Simulation summary

Formula	Symmetry	Case	experiment	Method	Result
YSc3(BO3)4	R32	-	-	r²SCAN	magnetic moment 0.00 μB per atom
TaNS	R-3m, #166	-	-	r²SCAN	static dielectric constant 22.8
LuRbS2	R-3m, #166	-	a = 3.991 Å (X-ray diffraction)	GGA-PBEsol	density 5.321 g/cm³; mean distance to the nearest neighbour 2.832 Å; lattice constant a 3.936 Å; lattice constant c 22.65 Å; mean distance from the Rb site to its 6 nearest neighbours 3.257 Å
MoTlCl4	C2/m, #12	-	-	HSE	computed band gap 3.35 eV
Ir2B	Fm-3m, #225	-	-	GGA-PBEsol	formation energy 0.07 eV per atom
AlGa2P2As	I-4m2	-	-	PET-OMAD-S (machine-learned potential)	lowest optical phonon at the zone centre (negative if imaginary) 79.72 cm⁻¹; mean lattice thermal conductivity at 300 K 24.88 W/(m K); lattice thermal conductivity across the c axis at 300 K 27.89 W/(m K); mean lattice thermal conductivity at 300 K with a single isotope of each element 25.23 W/(m K)
ReScCaH7	C2, #5	element: H	-	PET-MAD, harmonic (on a structure that the potential relaxed and DFT didn't)	lowest optical phonon at Γ (negative if imaginary) by a learned potential 132 cm⁻¹; highest phonon at Γ without the LO shift by a learned potential 1863 cm⁻¹; lowest phonon among the waves that double the cell (negative if imaginary) by a learned potential -85 cm⁻¹; most imaginary phonon (negative, or 0 if there is none) by a learned potential -85 cm⁻¹; top of the phonon spectrum by a learned potential 1863 cm⁻¹
Ir2PdCdO6	Cmmm, #65	-	-	r²SCAN	share of sunlight that a flat surface absorbs 69 %; transmittance of daylight through a film 200 nm thick 3 %
YCeN2	I4_1/amd, #141	-	-	r²SCAN	formation energy -1.81 eV per atom
MoWN2	P3m1, #156	oxygen replacing nitrogen (site 4 of 4), doped with 25% oxygen	-	LDA	density of states within about 0.4 eV of the Fermi level 0.506 states/eV per atom
ferroelectric NaNO2	-	-	density 2.168 g/cm³ (given as specific gravity)	r²SCAN	density 2.21 g/cm³; energy above competing phases 29 meV/atom; cohesive energy 3.82 eV/atom
Zn3CdO4(010) slab	Cm, #8	8.3 Å thick	Zn3CdO4 (alloy, P63mc): band gap 2.46 eV (film, near-band-edge luminescence)	GGA-PBEsol	computed smallest direct gap 0.974 eV
TaWTe4	Pm	wavelength: 633, thickness: 10	-	r²SCAN, from the optical spectrum	plasma energy of the free electrons 1.83 eV
AlIn2NAs2	I-4m2, #119	-	-	PET-MAD-S 1.6 (machine-learned potential)	lowest optical phonon at the zone centre (negative if imaginary) 68.99 cm⁻¹
AgCoFe2(110) slab	Pmmm, #47	8.6 Å thick	-	GGA-PBEsol	density of states within about 0.2 eV of the Fermi level 1.069 states/eV per atom; spin polarisation near the Fermi level -71.25 %; largest spin moment on one atom 2.795 μB
zinc-blende CdTe	F-43m	+0.5% biaxial strain in the (001) plane	unstrained CdTe (F-43m): volume 34.01 Å³/atom (diffraction)	PET-MAD-S 1.6+D3(BJ) (machine-learned potential)	volume 34.6 Å³ per atom